Calculated properties

B2 AlCo, biaxially strained by -1.6% in the (001) plane by DFT-PBE => atomic volume 11.4 Å³ per atom
PbPt$_5$Ge (I4mm) by DFT-r2SCAN => atomic volume 17.1 Å³ per atom
AgNa$_2$RbO$_2$ (Pnnm) by DFT-r2SCAN => atomic volume 18.9 Å³ per atom
SrMg2Cd2 (I4/mmm) by r2SCAN+rVV10 => atomic volume 26.9 Å³ per atom
ordered W$_{0.5}$Mo$_{0.5}$ (Cmmm) by EAM (force field) => atomic volume 15.8 Å³ per atom
NaCl-type TlBr by DFT-PBEsol => atomic volume 35.1 Å³ per atom [experiment: TlBr (Pm-3m): volume 31.52 Å³/atom (diffraction)]
SrCsH$_3$ (Pm$\bar{3}$m) by DFT-r2SCAN => atomic volume 23.0 Å³ per atom
L12 Ir$_3$Zr (Pm$\bar{3}$m) by SCAN => atomic volume 15.0 Å³ per atom [experiment: volume 15.33 Å³/atom (diffraction)]
CuS2 (Pa-3) by r2SCAN+rVV10 => atomic volume 15.9 Å³ per atom [experiment: volume 16.17 Å³/atom (diffraction)]
Al$_8$Cu$_2$Ni$_2$Zr (Fmmm) by DFT-r2SCAN => atomic volume 14.1 Å³ per atom
AlRbF$_4$ (P4/mmm) by DFT-r2SCAN => atomic volume 14.3 Å³ per atom [experiment: AlRbF4 (P4/mbm): volume 13.75 Å³/atom (diffraction)]
Al$_2$InPAs$_2$ (I$\bar{4}$m2) by PET-OMat-S+D3(BJ) (machine-learned potential) => atomic volume 23.6 Å³ per atom
ZnO by PET-OMat-S (machine-learned potential) => atomic volume 12.4 Å³ per atom [experiment: volume 11.80 Å³/atom (diffraction)]
Rb2(N3)Br (I4/mcm) by DFT-r2SCAN => atomic volume 24.1 Å³ per atom
MnCoAc$_2$O$_6$ (P$\bar{1}$) by r2SCAN+U => atomic volume 12.3 Å³ per atom
SnZr$_2$O$_5$ (P2$_1$/c) by DFT-r2SCAN => atomic volume 13.3 Å³ per atom
In$_3$Ni$_2$Li$_3$O$_8$ (F222) by r2SCAN+U => atomic volume 10.3 Å³ per atom
Ta (Im-3m), +1% biaxial strain in the (001) plane by DFT-r2SCAN => atomic volume 18.2 Å³ per atom [experiment: unstrained Ta (Im-3m): volume 18.06 Å³/atom (diffraction)]
GaP, biaxially strained by -0.75% in the (001) plane by DFT-r2SCAN => atomic volume 20.4 Å³ per atom [experiment: unstrained GaP (F-43m): volume 20.24 Å³/atom (diffraction)]
cassiterite (SnO$_2$), biaxially strained by -0.8% in the (001) plane by rigid-ion Morse (force field) => atomic volume 11.8 Å³ per atom [experiment: unstrained SnO2 (P42/mnm): volume 11.92 Å³/atom (diffraction)]
body-centered cubic V, at 12 GPa by EAM (force field) => atomic volume 13.1 Å³ per atom [experiment: V (Im-3m) at ambient pressure: volume 13.94 Å³/atom (diffraction)]
HgCuLiBr$_4$ (I$\bar{4}$) by DFT-r2SCAN => atomic volume 28.6 Å³ per atom
Tl$_2$HgTe (I4/mcm), without spin polarization by DFT-r2SCAN => atomic volume 33.2 Å³ per atom
RuLa$_2$N$_4$ (I4/mmm) by DFT-r2SCAN => atomic volume 13.8 Å³ per atom
PoTe (Fm$\bar{3}$m) by r2SCAN+rVV10 => atomic volume 34.2 Å³ per atom
CoLaSiH (P4/nmm) by r2SCAN+rVV10 => atomic volume 15.7 Å³ per atom
Ni$_2$SrNaN$_2$ (P$\bar{4}$m2) by DFT-r2SCAN => atomic volume 15.3 Å³ per atom
CaFe11O16 (C222) by r2SCAN+U => atomic volume 11.3 Å³ per atom
W$_2$Ta (Fmmm) by DFT-PBEsol => atomic volume 16.2 Å³ per atom
BiAsPoSe2 (P21/c) by r2SCAN+rVV10 => atomic volume 29.9 Å³ per atom
AlLiO$_2$ (P4$_1$2$_1$2) by DFT-PBE => atomic volume 10.7 Å³ per atom [experiment: volume 10.43 Å³/atom (345 K, diffraction)]
CdSb$_2$Po$_2$Br$_4$ (P3m1) by HSE06+D3 => atomic volume 31.3 Å³ per atom